Q: What does HSE06@PBE give for SrGaGeH in P3m1?
A: The theoretical direct gap E_g,dir is 1.159 eV.

Task: estimate the r²SCAN result for ScPt in Pm-3m (on the lattice of ScCu).
Answer: theoretical energy band gap 0.00 eV
In the lab, unstrained ScPt (CsCl type, Pm-3m) shows a band gap of 0 eV (a metal, no gap).

Q: What does HSE03 give for graphite (C) in P63/mmc (-0.5% biaxial strain in the (0001) plane)?
A: The theoretical energy band gap is 0.00 eV.
In experiments on unstrained C (graphite, P63/mmc), the band gap is 0.0 eV (0 K).

Q: What does r²SCAN give for HfWIr2Si2 in Pmn21?
A: The crystallographic density D_x is 15.03 g/cc, the energy above the convex hull of competing phases is 31 meV atom⁻¹, the cohesive energy is 7.11 eV atom⁻¹ and the total DOS at the Fermi energy is 0.27 per eV per atom.

Task: estimate the r²SCAN result for KAgCuSe2 in I-4m2.
Answer: heat of formation -0.53 eV atom⁻¹

Q: What does GGA-PBEsol give for ordered Si0.5Ge0.5 in #187 (+2.4% (0001) biaxial strain)?
A: The Debye temperature derived from elastic moduli is 437.4 K.

Task: estimate the r²SCAN result for Hf2MoHg in #225 (non-spin-polarized).
Answer: crystallographic density D_x 14.01 g/cc, cohesive energy 4.75 eV atom⁻¹ and total DOS at the Fermi energy 0.624 per eV per atom

Task: estimate the r²SCAN result for LiGeTaO5 in #15.
Answer: heat of formation -2.52 eV atom⁻¹

Q: What does r²SCAN give for Nb4NiP in #97?
A: The crystallographic density D_x is 8.18 g/cc, the cohesive energy is 6.23 eV atom⁻¹ and the total DOS at the Fermi energy is 0.61 per eV per atom.

Task: estimate the r²SCAN result for U8C7As4 in #10.
Answer: heat of formation -0.64 eV atom⁻¹

Q: What does r2SCAN+rVV10 give for Rb4MgHgF8 in Cmmm?
A: The crystallographic density D_x is 4.79 g/cc and the cohesive energy is 3.84 eV atom⁻¹.

Q: What does r²SCAN give for PtAu in #166 (remark: without LO-TO splitting)?
A: The highest optical phonon frequency at Γ is 165 cm^-1.

Task: estimate the r²SCAN result for SrCaAg2I6 in #148.
Answer: V/N 41.0 A^3/atom

Q: What does MEAM (force field) give for C11b Ti2Pd (+1.5% (001) biaxial strain) (remark: doubtful: it relaxed to a cell whose proportions differ from the given one's by over 8%)?
A: The lowest ω_opt(Γ) (< 0 if imaginary) is 186.2 cm^-1.

Task: estimate the r2SCAN+D4 result for chlorine perchlorate (Cl2O4) in #11.
Answer: V/N 16.6 A^3/atom

Task: estimate the GGA-PBEsol result for copper dialuminide (CuAl2) in #164 (in the unit cell of NiAl2) (remark: doubtful).
Answer: mean Fermi speed 10.30 10⁵ m/s

Task: estimate the PBEsol with independent particles and PBEsol's gap, where absorption reaches 1 per μm result for Na5As2H in P4mm (gap: own, wavelength: 589, thickness: 500).
Answer: photon energy at which the absorption coefficient reaches 1 μm⁻¹ 0.38 eV

Q: What does r²SCAN give for MnFe5Si2 in #123?
A: The heat of formation is -0.17 eV atom⁻¹.

Task: estimate the GGA-PBE result for Y2MnRh3 in R-3m.
Answer: site magnetic moment (max.) 3.08 Bohr magnetons, net magnetization 0.33 T, absolute spin polarisation at the Fermi level 7 % and ferromagnetic stabilization energy relative to the lowest competing magnetic order 16 meV per magnetic atom

Q: What does r²SCAN give for La2PdSi3 in #69?
A: The crystallographic density D_x is 5.88 g/cc, the cohesive energy is 5.31 eV atom⁻¹ and the total DOS at the Fermi energy is 0.635 per eV per atom.

Q: What does r²SCAN give for Mn2CoH7 in #5?
A: The crystallographic density D_x is 3.71 g/cc, the energy above the convex hull of competing phases is 33 meV atom⁻¹ and the cohesive energy is 2.80 eV atom⁻¹.

Task: estimate the r²SCAN result for Sr2Cu2I in #166.
Answer: V/N 29.1 A^3/atom

Task: estimate the HSE result for perovskite barium zirconium trisulfide in #62.
Answer: theoretical energy band gap 1.82 eV
In the lab, BaZrS3 (Pnma) shows a band gap of 1.94 eV (powder).

Task: estimate the r²SCAN result for HfWC2 in #166.
Answer: crystallographic density D_x 14.25 g/cc, energy above the convex hull of competing phases 129 meV atom⁻¹, cohesive energy 7.89 eV atom⁻¹ and total DOS at the Fermi energy 0.26 per eV per atom